DFT results

- trigonal Te (space group P3121): r2SCAN+rVV10 bulk modulus 25 GPa [observed: bulk modulus = 19.4 GPa (trigonal chain structure, high-pressure x-ray diffraction)]
- Sr2TcO4 (space group I4/mmm), at T = 600 K: r²SCAN median free path (heat carriers) 7.1 nm, median speed (heat carriers) 3.4 km/s, median lifetime (heat carriers) 1.9 ps
- KNaLiAsS4 (space group I-4): PBEsol mean electron mass 0.85 electron masses
- LuCuIn (space group P-62m): r²SCAN electrons per atom (filled shells, Lu 5d) 2.2, band centre from the Fermi level (filled shells, Lu 5d) -2.35 eV, electrons per atom (filled shells, Lu 4f) 14, band centre from the Fermi level (filled shells, Lu 4f) -5.13 eV, electrons per atom (filled shells, Cu 3d) 9.7, band centre from the Fermi level (filled shells, Cu 3d) -3.39 eV
- CoPdNi4 (space group P3m1): LDA density of states within about 0.2 eV of the Fermi level 1.498 states/eV per atom, spin polarisation near the Fermi level -73.74 %, largest spin moment on one atom 1.671 μB
- LiC5H3O2N4·2H2O (space group P1): r²SCAN (remark: signs depend on the cell's orientation) second-harmonic coefficient (d33) -1.60 pm/V, second-harmonic coefficient (d23) 0.93 pm/V, second-harmonic coefficient (d12) 0.79 pm/V, second-harmonic coefficient (d14) -0.79 pm/V, second-harmonic coefficient (d22) -0.78 pm/V, second-harmonic coefficient (d11) 0.67 pm/V
- copper(II) hydrogen selenite (space group P21/c): r2SCAN and HSE06 strongest infrared line 3098 cm-1, strongest infrared line's intensity 3221 km/mol, total infrared intensity 9541 km/mol, highest polar longitudinal frequency 3160 cm-1
- PtSe (space group R3m), under biaxial strain of +1% in the (0001) plane: MS-B86bl density of states within about 0.2 eV of the Fermi level 0.474 states/eV per atom
- half-Heusler HfPtPb (space group F-43m), (110) surface, 11.3 Å film: r2SCAN+SOC work function 4.23 eV
- cesium peroxide (space group Immm): PBEsol lowest optical phonon at the zone centre (negative if imaginary) 69.70 cm⁻¹
- Rh2CoSn(1 0 1) surface (space group I4/mmm), outermost layer a half layer of Co, subsurface Rh: r²SCAN moment within spheres of topmost atoms (Co) 2.19 μB, moment within spheres of topmost atoms (Rh) 0.26 μB
- SrZn2GeSi (space group I4mm): PET-OMat-S (machine-learned potential) lowest optical phonon at the zone centre (negative if imaginary) -25.02 cm⁻¹
- CdZn2AsI3 (space group Pm): r2SCAN+rVV10 field gradient Vzz (Cd) -13.5 ×10²¹ V/m², field gradient's asymmetry (Cd) 0.40, field gradient Vzz (As) 3.67 ×10²¹ V/m², field gradient's asymmetry (As) 0.37, quadrupole coupling size (As) 27.6 MHz, highest NQR line (As) 14.1 MHz
- La2RhIrAs2O2 (space group P-4m2): r²SCAN states at Fermi level with spin-orbit coupling 0.38 per eV per atom
- Sn2MnTe4(1 1 0) surface (space group C2/m), 11.7 Å thick film: TM net moment 0.51 μB per atom
- CoPt6In (space group P4/mmm): r²SCAN bulk modulus 229 GPa
- SrNi2SiGe (space group Fmm2): r2SCAN+rVV10 density of states within about 0.4 eV of the Fermi level 0.584 states/eV per atom, energy of mixing from SrNi2Si2 and SrNi2Ge2 in the I4/mmm structure -0.723 meV/atom
- CNGS (space group P321): r²SCAN largest longitudinal e 0.21 C/m², largest longitudinal d 2.6 pC/N, largest shear d 35.7 pC/N, size of hydrostatic d 0.0 pC/N, largest longitudinal g 11.9 mV m/N, largest thickness coupling k2 0.2 %
- Y3CoAl3Ge2 (space group P-62m): r²SCAN elastic constant (C11) 170 GPa, elastic constant (C12) 47.7 GPa, elastic constant (C13) 61.4 GPa, elastic constant (C33) 195 GPa, elastic constant (C44) 101 GPa
- Ca2PbI6 (space group R-3m): r2SCAN+rVV10 nearest neighbours (Ca–I) 3.14 Å, nearest neighbours (Pb–I) 3.23 Å
- LiNiO2 (space group C2/m): r²SCAN (remark: the magnetic order is undecided) largest atomic moment 0.84 μB, magnetisation 0.35 T, size of the spin polarisation at Fermi level 100 %, lead of parallel spins over the best other order 1 meV per magnetic atom
- Cs2Tl4O7 (space group P-31m): r²SCAN electrons per atom (filled shells, O 2p) 5.0, band centre from the valence band top (filled shells, O 2p) -1.55 eV
- ZrPoO (space group P4/nmm): HSE06 computed least direct gap 1.30 eV, computed band gap with spin-orbit coupling 0.20 eV, computed least direct gap with spin-orbit coupling 0.61 eV
- AgCu2NbSe4 (space group P-42m), point defect V_Ag: r2SCAN+rVV10 with HSE06 band edges transition level above valence band (0/-1) 0.22 eV, transition level below conduction band (0/-1) 1.80 eV